r2SCAN predicts that AlSnS2 (R-3m) has an absorption of a small sphere in water (400 to 700 nm) of 29 μm²/μm³ and an absorption of a small sphere in water (700 to 1350 nm) of 10 μm²/μm³. r2SCAN+rVV10 predicts that the (001) surface plane of Cu2Se (P-1) has a surface energy of 0.22 J/m². LDA predicts that CO2 (Pbcn) (at 8 GPa) (remark: without LO-TO splitting) has a highest zone-center phonon of 2426 cm⁻¹. In experiments on CO2 (alpha-CO2 (cubic), Pa-3), the highest zone-centre phonon is 2344 cm⁻¹ (film, 65 K, infrared transmission spectroscopy). r2SCAN+U gives Mn3Cr(PO4)6 (R3) an elastic constant (C11) of 158 GPa, an elastic constant (C12) of 24.6 GPa, an elastic constant (C13) of 49.9 GPa, an elastic constant (C33) of 113 GPa, an elastic constant (C44) of 57.1 GPa and an elastic constant (C14) of -5.6 GPa. r2SCAN predicts that TbHg (Pm-3m) has a colour CIELAB (L*) of 75, a colour CIELAB (a*) of 1, a colour CIELAB (b*) of -3 and a colour CIELAB (C*) of 3. r2SCAN predicts that Sc6Rh7Al16 (Fm-3m) has a states at the Fermi level of 0.47 per eV per atom. r2SCAN+rVV10 predicts that Ag6RhCl12 (R-3) has a calculated band gap of 0.00 eV. r2SCAN+rVV10 gives SrPtSb-type BaPtAs a permittivity at 633 nm (ε1) of -5.7 and a permittivity at 633 nm (ε2) of 7.9. r2SCAN+U gives CeAc3O6 (R-3) a distance to the next valence band of its spin of 0.21 eV. r2SCAN gives TiTa3S8 (P2/m) a ratio of the second-greatest to the greatest of the three principal plasma energies of 0.52, a share of sunlight that a flat surface absorbs of 56 %, a plasmonic quality −ε1/ε2 at 1064 nm of 0.03, a reflectance at 1064 nm of 49 % and a contrast of the reflectance between polarisations at 1064 nm of 33 points. HSE06 + spin-orbit coupling predicts that electrons in Sr2(O2)F2 (C2/m) has a highest power factor over relaxation time (with a coefficient of at least 100 microvolt per K, 300 K) of 16 ×10¹⁰ W/(m K² s). HSE06 gives BaCuScTe3 (Cmcm) a calculated least direct gap of 1.26 eV and a calculated band gap with spin-orbit coupling of 0.60 eV. r2SCAN+rVV10 gives chalcopyrite CdGeAs2 a shear modulus of 30.9 GPa, a Young's modulus of 79.8 GPa, a Poisson ratio of 0.29, a density of 5.58 g/cm³, a hydrostatic bulk modulus of 64.0 GPa and a universal anisotropy index of 0.73. Experimentally, it has a shear modulus of 29.5 GPa, a Young's modulus of 76 GPa, a Poisson's ratio of 0.32, a density of 5.6 g/cm³ (crystalline state) and a bulk modulus of 70 GPa. r2SCAN+rVV10 with HSE06 band edges gives Cmcm Pd3S(001) on P21/m ZrSe3(001) (remark: this method failed a lab check: a barrier's change between two metals on one substrate) an electron barrier of 0.17 eV and a hole barrier of 0.78 eV. r2SCAN gives the (010) surface plane of Ti3CuO (Cmcm) a surface energy of 2.03 J/m². HSE06 predicts that indium on the zinc site (InZn) in ZnInAlO4 (Cmcm) has a transition level above valence band (+1/0) of 3.30 eV and a transition level below conduction band (+1/0) of 0.03 eV.